Within HSE06+D3(BJ), ordered GaSe₀.₅S₀.₅ [P1, no. 1] is found to have a formation energy of -0.7 eV/atom.
NaEuCl₄ [P2/c, no. 13] was studied in r2SCAN+rVV10, where its electron mass (along b) equals 4.5 m_e, its electron mass (at 15° from the normal to the ab plane) equals 6.8 m_e and its electron mass (at 15° from a) equals 20 m_e.
The Sn–Al complex (Sn_In–Al_Ga) in InGaZnO₄ [P2/m, no. 10] (long-range-ordered alloy) was studied in PBE0, where its binding energy (positive if they attract) (Al_Ga(0) + Sn_In(+1) → Al_Ga–Sn_In(+1)) equals 0.01 eV.
Within r2SCAN, Fe₃Co₂Ni [P3m1, no. 156] (remark: not the ground state) is found to have a density of states within about 0.2 eV of the Fermi level of 0.846 states/eV per atom, a spin polarisation near the Fermi level of -69.12 % and a largest spin moment on one atom of 2.988 μB.
TlDy6S4 [C2/m] was studied in r2SCAN, where its bulk modulus equals 78 GPa.
Sc₂TiO₅ [Cmc2₁, no. 36] was studied in r2SCAN, where its elastic constant (C11) equals 288 GPa, its elastic constant (C12) equals 143 GPa, its elastic constant (C13) equals 110 GPa, its elastic constant (C22) equals 292 GPa, its elastic constant (C23) equals 96.0 GPa and its elastic constant (C33) equals 282 GPa.
a monoclinic Sr₂Ru₃O₁₀ (100) contact on orthorhombic AlInN₂ (010) [wurtzite (10-10)] was studied in r2SCAN+rVV10 with HSE06 band edges (remark: this method failed a lab check: a barrier's change between two metals on one substrate), where its electron barrier equals 1.94 eV and its hole barrier equals 0.58 eV.
Cr₃TiTe₈ [R3̄m, no. 166] was studied in r2SCAN+rVV10, where its calculated band gap with spin-orbit coupling equals 0.00 eV.
SrAgAl₆ [P4/mmm, no. 123] was studied in AM05 (remark: doubtful: it includes the strain energy of another functional's geometry), where its formation energy equals -0.1 eV/atom.
Within HSE06+BSE, KHfO₃ [C2/m, no. 12] is found to have a binding energy of the lowest direct exciton of 2.276 eV, an energy of the lowest bright exciton of 3.631 eV and a refractive index at 589 nm with excitons of 1.966.
Within r2SCAN+U, Pb₅Ti₅O₁₄ [P1, no. 1] is found to have a nearest neighbours (Ti–O) of 1.73 Å and a nearest neighbours (Pb–O) of 2.43 Å.
Sc2CO [Pmmn] was studied in r2SCAN, where its absorption of a small sphere in water (400 to 700 nm) equals 13 μm²/μm³ and its absorption of a small sphere in water (700 to 1350 nm) equals 4.7 μm²/μm³.
P-type transport in vaterite-type YBO₃ [C2/c, no. 15] was studied in HSE06 + SOC, where its Seebeck coefficient at 600 K (doping 1e+18 per cm³) equals 795 μV/K, its Seebeck coefficient at 600 K (doping 1e+19 per cm³) equals 596 μV/K, its Seebeck coefficient at 600 K (doping 1e+20 per cm³) equals 398 μV/K and its Seebeck coefficient at 600 K (doping 1e+21 per cm³) equals 200 μV/K.
Ni₃Te₂ [C2/m, no. 12] was studied in r2SCAN+rVV10, where its colour CIELAB (L*) equals 70, its colour CIELAB (a*) equals 2, its colour CIELAB (b*) equals 4 and its colour CIELAB (C*) equals 5.
CoFeCl₄ [P4̄2c, no. 112] was studied in r2SCAN+U+rVV10, where its field gradient Vzz (Cl) equals -9.46 ×10²¹ V/m², its field gradient's asymmetry (Cl) equals 0.89, its quadrupole coupling size (Cl) equals 18.7 MHz and its highest NQR line (Cl) equals 10.5 MHz.
Within r2SCAN, CrMnCoGe [F4̄3m, no. 216] is found to have an interband ε2 (0.5 eV) of 20, an interband ε2 (0.75 eV) of 13, an interband ε2 (1 eV) of 10, an interband ε2 (1.25 eV) of 10, an interband ε2 (1.5 eV) of 15 and an interband ε2 (2 eV) of 16.
The (001) surface of Ti5Ru6Al [Immm] (6.4 Å film) was studied in HSE12s, where its calculated band gap equals 0.0 eV.
Ta₄GeB₂As [P6̄m2, no. 187] was studied in r2SCAN, where its colour CIELAB (L*) equals 75, its colour CIELAB (a*) equals 3, its colour CIELAB (b*) equals 5 and its colour CIELAB (C*) equals 6.
Within r2SCAN, Zr2NbFe5B2 [P4/mbm] is found to have a reflectance (450 nm) of 58 %, a reflectance (550 nm) of 58 %, a reflectance (633 nm) of 57 % and a reflectance (650 nm) of 56 %.
Pb5SnS6 [C2/m] was studied in LC-ωPBE, where its calculated band gap equals 4.5 eV.
Within r2SCAN, Li₂Zn₃P₂H₂ [I4̄2d, no. 122] is found to have a density of 3.56 g/cm³, an energy above competing phases of 132 meV/atom and a cohesive energy of 2.42 eV/atom.
Within HISS, Pt5AgSi [P4/mmm] is found to have a volume of 15 Å³/atom.
Within r2SCAN, BiSeI [Pnma] is found to have a formation energy of -0.5 eV/atom. Experiment gives it a formation enthalpy of -102.4 kJ/mol (powder, 298 K, EMF with an ionic-liquid electrolyte).
The (001) facet of La₂CP [P1, no. 1] (terminated by La over P) was studied in r2SCAN, where its work function equals 2.0 eV.
crystalline AgW on amorphous Al2O3 was studied in r2SCAN with HSE06 band edges (remark: a learned potential made the glass; doubtful), where its hole barrier equals 4.257 eV.
Within r2SCAN+U, NiZr₂O₅ [P2₁/c, no. 14] is found to have a calculated least direct gap of 2.83 eV.
Within r2SCAN, NaO₂ [Pnnm, no. 58] is found to have a bulk modulus of 36 GPa.
Mn₅Pd [P3̄m1, no. 164] was studied in PBEsol (remark: doubtful), where its lowest optical phonon at the zone centre (negative if imaginary) equals 74.34 cm⁻¹.
Within r2SCAN, CaHClF₂ [P2₁/m, no. 11] is found to have a nearest neighbours (H–F) of 1.01 Å, a nearest neighbours (Ca–F) of 2.36 Å and a nearest neighbours (Ca–Cl) of 2.80 Å.
Ca₃MgTe₄ [Cmmm, no. 65] was studied in r2SCAN+rVV10, where its shear modulus equals 27.6 GPa, its Young's modulus equals 68.5 GPa, its Poisson ratio equals 0.24, its density equals 4.46 g/cm³, its hydrostatic bulk modulus equals 43.8 GPa and its universal anisotropy index equals 0.29.
Within r2SCAN+rVV10, TiO₂-doped SiO₂ glass (15 mol% TiO₂) (remark: a learned potential made the glass) is found to have a mean Born charge (O) of -1.70 e, a mean Born charge (Si) of 3.35 e and a mean Born charge (Ti) of 3.68 e.
Ni₂Fe₁₀O₁₅(SeO₃)₂ [R32, no. 155] was studied in r2SCAN+U+rVV10, where its largest atomic moment equals 3.88 μB, its magnetisation equals 0.00 T and its lead of parallel spins over the best other order equals -221 meV per magnetic atom.